DFT results

| Formula | Space group | Case | Method | Result | experiment |
|---|---|---|---|---|---|
| PbGeSeTe | R3m | - | DFT (PBEsol) | lowest Γ-point phonon frequency excluding acoustic modes (imaginary reported as negative) 56.02 cm^-1; coefficient of linear expansion at 300 K averaged over the three principal axes 15.24 ×10⁻⁶ K⁻¹; thermodynamic Grüneisen parameter γ<sub>th</sub> at 300 K 1.328; heat capacity C<sub>p</sub> at 300 K 99.80 J/(mol K); S at 298.15 K 192.40 J/(mol K) | - |
| RuNi | P4/mmm | - | DFT (PBEsol) | lowest Γ-point phonon frequency excluding acoustic modes (imaginary reported as negative) 184.8 cm^-1; coefficient of linear expansion at 300 K averaged over the three principal axes 8.643 ×10⁻⁶ K⁻¹; thermodynamic Grüneisen parameter γ<sub>th</sub> at 300 K 2.209; heat capacity C<sub>p</sub> at 300 K 49.14 J/(mol K); S at 298.15 K 59.92 J/(mol K) | - |
| CaBGeH | P3m1 | - | PET-OMAD-S (machine-learned potential) | lowest Γ-point phonon frequency excluding acoustic modes (imaginary reported as negative) 204.7 cm^-1; coefficient of linear expansion at 300 K averaged over the three principal axes 6.889 ×10⁻⁶ K⁻¹; basal-plane linear expansion coefficient α<sub>⊥</sub> at 300 K 21.34 ×10⁻⁶ K⁻¹; c-axis coefficient of thermal expansion (CTE) at 300 K -22.01 ×10⁻⁶ K⁻¹; thermodynamic Grüneisen parameter γ<sub>th</sub> at 300 K 0.775; heat capacity C<sub>p</sub> at 300 K 64.52 J/(mol K) | - |
| Heusler ZrCu2Al | Fm-3m | - | DFT (PBEsol) | lowest Γ-point phonon frequency excluding acoustic modes (imaginary reported as negative) 134.6 cm^-1; coefficient of linear expansion at 300 K averaged over the three principal axes 11.10 ×10⁻⁶ K⁻¹; thermodynamic Grüneisen parameter γ<sub>th</sub> at 300 K 1.763; heat capacity C<sub>p</sub> at 300 K 95.92 J/(mol K); S at 298.15 K 133.20 J/(mol K) | - |
| Al<sub>3</sub>InP<sub>4</sub> | P-43m | - | DFT (PBEsol) | lowest Γ-point phonon frequency excluding acoustic modes (imaginary reported as negative) 91.33 cm^-1; coefficient of linear expansion at 300 K averaged over the three principal axes 3.284 ×10⁻⁶ K⁻¹; thermodynamic Grüneisen parameter γ<sub>th</sub> at 300 K 0.493; heat capacity C<sub>p</sub> at 300 K 169.60 J/(mol K); S at 298.15 K 191.52 J/(mol K) | - |
| AlGa<sub>2</sub>P<sub>2</sub>As | I-4m2 | - | DFT (PBEsol) | lowest Γ-point phonon frequency excluding acoustic modes (imaginary reported as negative) 80.62 cm^-1; average electronic part of the relative permittivity 10.68; coefficient of linear expansion at 300 K averaged over the three principal axes 4.626 ×10⁻⁶ K⁻¹; thermodynamic Grüneisen parameter γ<sub>th</sub> at 300 K 0.641; heat capacity C<sub>p</sub> at 300 K 132.00 J/(mol K); S at 298.15 K 161.22 J/(mol K) | - |
| AlIn<sub>3</sub>As<sub>4</sub> | P-4m2 | - | PET-OMAD-S (machine-learned potential) | lowest Γ-point phonon frequency excluding acoustic modes (imaginary reported as negative) 44.71 cm^-1; coefficient of linear expansion at 300 K averaged over the three principal axes 6.395 ×10⁻⁶ K⁻¹; thermodynamic Grüneisen parameter γ<sub>th</sub> at 300 K 0.731; heat capacity C<sub>p</sub> at 300 K 188.40 J/(mol K); S at 298.15 K 294.16 J/(mol K) | - |
| rhombohedral Al<sub>4</sub>C<sub>3</sub> | - | at 15 gigapascals | PET-OMAD-S (machine-learned potential) | lowest Γ-point phonon frequency excluding acoustic modes (imaginary reported as negative) 155.5 cm^-1; coefficient of linear expansion at 300 K averaged over the three principal axes 3.788 ×10⁻⁶ K⁻¹; basal-plane linear expansion coefficient α<sub>⊥</sub> at 300 K 3.644 ×10⁻⁶ K⁻¹; c-axis coefficient of thermal expansion (CTE) at 300 K 4.076 ×10⁻⁶ K⁻¹; thermodynamic Grüneisen parameter γ<sub>th</sub> at 300 K 1.013; heat capacity C<sub>p</sub> at 300 K 110.25 J/(mol K) | Al4C3 (R-3m) at ambient pressure: heat capacity 116.8 J/(mol K) (powder, 298.15 K, adiabatic calorimetry) |
| AuCu3-type Pd<sub>3</sub>Y | - | - | DFT (PBEsol) | lowest Γ-point phonon frequency excluding acoustic modes (imaginary reported as negative) 128.3 cm^-1; coefficient of linear expansion at 300 K averaged over the three principal axes 11.80 ×10⁻⁶ K⁻¹; thermodynamic Grüneisen parameter γ<sub>th</sub> at 300 K 2.139; heat capacity C<sub>p</sub> at 300 K 99.80 J/(mol K); S at 298.15 K 150.56 J/(mol K) | - |
| Al<sub>3</sub>Ti | Cmmm | - | DFT (PBEsol) | lowest Γ-point phonon frequency excluding acoustic modes (imaginary reported as negative) 103.0 cm^-1; coefficient of linear expansion at 300 K averaged over the three principal axes 12.00 ×10⁻⁶ K⁻¹; thermodynamic Grüneisen parameter γ<sub>th</sub> at 300 K 1.594; heat capacity C<sub>p</sub> at 300 K 92.28 J/(mol K); S at 298.15 K 98.72 J/(mol K) | Al3Ti (I4/mmm): linear thermal expansion coefficient 14 10⁻⁶/K; Al3Ti (I4/mmm): heat capacity 98.38 J/(mol K) (298 K), standard entropy 94.56 J/(mol K) (298 K) |
| Hf2TaC2N | P-3m1 | - | DFT (PBEsol) | lowest Γ-point phonon frequency excluding acoustic modes (imaginary reported as negative) 108.5 cm^-1; coefficient of linear expansion at 300 K averaged over the three principal axes 5.291 ×10⁻⁶ K⁻¹; basal-plane linear expansion coefficient α<sub>⊥</sub> at 300 K 4.802 ×10⁻⁶ K⁻¹; c-axis coefficient of thermal expansion (CTE) at 300 K 6.268 ×10⁻⁶ K⁻¹; thermodynamic Grüneisen parameter γ<sub>th</sub> at 300 K 1.697; heat capacity C<sub>p</sub> at 300 K 114.72 J/(mol K) | - |
| Ni<sub>2</sub>Ga<sub>3</sub> | P-3m1 | - | DFT (PBEsol) | lowest Γ-point phonon frequency excluding acoustic modes (imaginary reported as negative) 128.7 cm^-1; coefficient of linear expansion at 300 K averaged over the three principal axes 12.60 ×10⁻⁶ K⁻¹; basal-plane linear expansion coefficient α<sub>⊥</sub> at 300 K 13.70 ×10⁻⁶ K⁻¹; c-axis coefficient of thermal expansion (CTE) at 300 K 10.39 ×10⁻⁶ K⁻¹; thermodynamic Grüneisen parameter γ<sub>th</sub> at 300 K 1.865; heat capacity C<sub>p</sub> at 300 K 120.35 J/(mol K) | - |